Simulation summary

We ran HSE06 on tetragonal Mn$_{2}$SrP$_{2}$ (I4/mmm, no. 139) and found that its computed E$_{gap}$ is 1.08 eV.
When orthorhombic WMoB (Cmcm, no. 63) is calculated with HSE06, the computed E$_{gap}$ is 0.00 eV.
As measured, SnBaO3 (cubic perovskite, Pm-3m) has a band gap of 3.17 eV (single crystal, 5 K, optical absorption). When rhombohedral SnBaO$_{3}$ (R-3, no. 148) is calculated with r2SCAN+D3(BJ), the computed E$_{gap}$ is 3.53 eV.
When monoclinic TaZrLaN$_{3}$ (P2$_{1}$/m, no. 11) is calculated with HSE06, the computed E$_{gap}$ is 0.00 eV.
We ran mBJ on Sr2HgO3 (R-3m) and found that its computed E$_{gap}$ is 3.58 eV.
When Sr3Y8CuF32 (P1) is calculated with r²SCAN, the computed E$_{gap}$ is 1.50 eV.
We ran HSE06 on triclinic Sn$_{3}$P$_{4}$O$_{14}$ (P-1, no. 2) and found that its computed E$_{gap}$ is 4.56 eV.
When orthorhombic Y$_{2}$Sr$_{3}$Sb$_{4}$ (Pnma, no. 62) is calculated with r²SCAN, the computed E$_{gap}$ is 0.00 eV.
We ran PBE0 on Ca3La2Ag3ScF18 (P3) and found that its computed E$_{gap}$ is 5.89 eV.
We ran HSE06 on monoclinic Cs$_{2}$UO$_{14}$N$_{4}$ (P2$_{1}$/c, no. 14) and found that its computed E$_{gap}$ is 4.04 eV.
We ran r²SCAN on Sc7Al3 (Cmmm) and found that its computed E$_{gap}$ is 0.00 eV.
When tetragonal Cd$_{2}$SSe (I-42d, no. 122) is calculated with HSE06, the computed E$_{gap}$ is 1.75 eV.
When NaSrAlH2F4 (P3) is calculated with HSE06, the computed E$_{gap}$ is 5.13 eV.
When MgRh3B (Pm-3m) is calculated with r²SCAN, the computed E$_{gap}$ is 0.00 eV.
When ThIrBi (F-43m) is calculated with r²SCAN, the computed E$_{gap}$ is 0.00 eV.
When Rb4P2S6 (P21/c) is calculated with HSE06, the computed E$_{gap}$ is 4.05 eV.